Simulation summary

PtSnS in P213 | HSE06 | calculated lowest direct bandgap: 1.48 eV | calculated band-gap energy (incl. SOC): 1.11 eV | calculated Eg^dir (with SOC): 1.43 eV
K2ReBr4F2 in C2/m | HSE06 | calculated lowest direct bandgap: 2.73 eV
RbTl2SeF in P21/m | HSE06 | calculated lowest direct bandgap: 1.55 eV | calculated band-gap energy (incl. SOC): 1.32 eV | calculated Eg^dir (with SOC): 1.40 eV
CuHg2InSe4 in I-4 | HSE06 | calculated lowest direct bandgap: 0.28 eV | ρ: 6.87 g/cm^3 | E_hull (compound itself excluded from the hull): 0 meV/atom
KTiS2 in R3m | HSE06 | calculated lowest direct bandgap: 1.87 eV
Eu2(CN2)Cl2 in C2/m | r2SCAN | calculated lowest direct bandgap: 1.14 eV
Cu3PS4 in Pmn21 | HSE06 | calculated lowest direct bandgap: 2.35 eV
Li3Sc2USe6 in C2/m | HSE06 | calculated lowest direct bandgap: 0.97 eV
chalcopyrite BeSnAs2 in I-42d | HSE06 | calculated lowest direct bandgap: 1.54 eV | calculated band-gap energy (incl. SOC): 1.21 eV
PdAl4F15 in C2/c | HSE06 | calculated lowest direct bandgap: 2.65 eV
CsDyGeBr6 in P312 | HSE06 (remark: 4f levels left out) | calculated lowest direct bandgap: 4.47 eV
In2V2O7 in C2/m | r2SCAN+U | calculated lowest direct bandgap: 0.75 eV | calculated band-gap energy (incl. SOC): 0.56 eV
BaMgH3Cl in Pnma | r2SCAN | calculated lowest direct bandgap: 3.83 eV
Mg3CoBr8 in R-3m | r2SCAN+U+rVV10 | calculated lowest direct bandgap: 2.83 eV
C14H18Cl2N2Pd in P-1 | HSE06 | calculated lowest direct bandgap: 4.17 eV | calculated band-gap energy (incl. SOC): 4.05 eV
RaAt2 in Fm-3m | HSE06 | calculated lowest direct bandgap: 3.68 eV | calculated band-gap energy (incl. SOC): 2.71 eV
Mg2MnVO6 in P1 | HSE06 | calculated lowest direct bandgap: 1.94 eV
hexagonal InGaO3 in P63/mmc | HSE06 | calculated lowest direct bandgap: 3.51 eV | calculated band-gap energy (incl. SOC): 3.28 eV [expt.: InGaO3 (β-Ga2O3 type, C2/m): band gap = 3.3 eV (approximate)]
Lu6Ge4O17 in P2/c | HSE06 | calculated lowest direct bandgap: 5.38 eV | calculated band-gap energy (incl. SOC): 5.36 eV | calculated Eg^dir (with SOC): 5.36 eV
MgSnP2 in I-42d | HSE06 | calculated lowest direct bandgap: 2.15 eV | calculated band-gap energy (incl. SOC): 2.13 eV
Ga2GeTe in I-42d | HSE06 | calculated lowest direct bandgap: 1.13 eV
CdZnAsI in R3m | HSE06 | calculated lowest direct bandgap: 1.06 eV | calculated band-gap energy (incl. SOC): 0.96 eV | calculated Eg^dir (with SOC): 0.96 eV
TlCuPdF5 in Imma | HSE06 | calculated lowest direct bandgap: 2.13 eV
Ho2O2(SO4) in C2/c | HSE06 (remark: 4f levels left out) | calculated lowest direct bandgap: 7.22 eV
Rb3LiMn2Cl8 in P-3m1 | HSE06 | calculated lowest direct bandgap: 5.39 eV
Cs2KCuSiTe4 in P212121, treated as non-magnetic | HSE06 | calculated lowest direct bandgap: 2.19 eV | ρ: 4.32 g/cm^3
KSbTe2 in R-3m | HSE06 | calculated lowest direct bandgap: 1.66 eV | calculated band-gap energy (incl. SOC): 1.03 eV
Li4ZnTeO6 in C2/m | HSE06 | calculated lowest direct bandgap: 4.59 eV | ρ: 4.80 g/cm^3 | E_hull (compound itself excluded from the hull): 10 meV/atom
Cs3CuHg2F9 in C2/m | r2SCAN+U | calculated lowest direct bandgap: 2.15 eV | calculated band-gap energy (incl. SOC): 1.73 eV
LaGe3N5 in P212121 | HSE06 | calculated lowest direct bandgap: 3.96 eV | calculated band-gap energy (incl. SOC): 3.96 eV
Na4MgSi2Se6 in C2 | HSE06 | calculated lowest direct bandgap: 3.77 eV [expt.: band gap = 2.85 eV (UV-vis-NIR diffuse reflectance)]
Si4N5 in R-3 | HSE06 | calculated lowest direct bandgap: 4.55 eV